First-principles data

1. CS14 (R-3m), under 6 GPa: r2SCAN+D3(BJ)-ATM atomic volume 20.1 Å³/atom [measured: CS14 (R-3m) at ambient pressure: volume = 25.30 Å³/atom (diffraction)]
2. double perovskite Ca2InOsO6: r2SCAN atomic volume 12.2 Å³/atom
3. TaNb2 (Cmmm): r2SCAN atomic volume 18.0 Å³/atom
4. hexagonal Ni3Sn: PET-MAD-S 1.6 (machine-learned potential) atomic volume 12.5 Å³/atom [measured: volume = 12.89 Å³/atom (diffraction)]
5. Na5TlF6 (C2/m): r2SCAN atomic volume 13.9 Å³/atom
6. cubic BaMoO3: vdW-DF3-opt2 atomic volume 13.1 Å³/atom
7. URuGa5 (P4/mmm): PET-OMat-S (machine-learned potential) atomic volume 18.3 Å³/atom
8. LuYB2O6 (C2/m): r2SCAN0 atomic volume 10.5 Å³/atom
9. MoNb2N3 (P63/mmc): vdW-DF3-opt2 atomic volume 10.4 Å³/atom
10. W3Au (Pm-3n), uniaxial [111] strain of +1.6%: r2SCAN atomic volume 16.1 Å³/atom
11. Sc8P3OS4 (R-3m): r2SCAN atomic volume 17.3 Å³/atom
12. HgGa2Se2 (R-3m): r2SCAN+D4 atomic volume 26.8 Å³/atom
13. Li2ZnSiSe4 (I-42m): r2SCAN+rVV10 atomic volume 22.1 Å³/atom
14. Cu2ZnGeTe4 (I-4): r2SCAN+SOC atomic volume 27.2 Å³/atom
15. WTa2Si2C5 (R3m): PBEsol atomic volume 12.2 Å³/atom
16. MgPb3S2Se2 (Pmm2): HSE06 atomic volume 26.0 Å³/atom
17. K3Sc3SeS2Te3 (Cm): PBEsol atomic volume 27.0 Å³/atom
18. Cu2ZnSnS4 (I-4), -2.4% uniaxial strain along [110]: SG4 atomic volume 19.2 Å³/atom [measured: unstrained Cu2ZnSnS4 (I-4): volume = 20.02 Å³/atom (293 K, diffraction)]
19. Mn3Co2Ge5 (P212121): r2SCAN atomic volume 13.3 Å³/atom
20. LaY3Ag4O4 (I4mm): PBEsol atomic volume 18.5 Å³/atom
21. Ta2HgBr6 (C2/m): rev-vdW-DF2 atomic volume 28.1 Å³/atom
22. RhCu (Pm-3m): PET-OMat-S (machine-learned potential) atomic volume 13.1 Å³/atom
23. Cs2TlBr3 (Immm): r2SCAN atomic volume 44.7 Å³/atom
24. β-NaFeO2-type lithium thioindate: PBE0 atomic volume 22.8 Å³/atom [measured: volume = 22.43 Å³/atom (diffraction)]
25. Sc4Au2O (I4/mmm): r2SCAN atomic volume 18.5 Å³/atom
26. PdPt6Sn (P4/mmm): r2SCAN atomic volume 15.7 Å³/atom
27. MgNiGe (Pnma): r2SCAN atomic volume 14.9 Å³/atom [measured: volume = 15.25 Å³/atom (293 K, diffraction)]
28. Cs2CdGeS4 (I-4): MACE-MPA-0 (machine-learned potential) atomic volume 31.8 Å³/atom
29. Cd5Hg2S6Se (Imm2), +2% uniaxial strain along [100]: r2SCAN atomic volume 26.2 Å³/atom
30. Cs4PaSe4 (I-42m): r2SCAN+rVV10 atomic volume 44.1 Å³/atom
31. Na2CuAg3Cl6 (C2), -1.2% biaxial strain in the (100) plane: PBEsol atomic volume 24.8 Å³/atom
32. Mn2CoPt2Pd3 (Amm2), under 20 GPa: PBEsol atomic volume 12.7 Å³/atom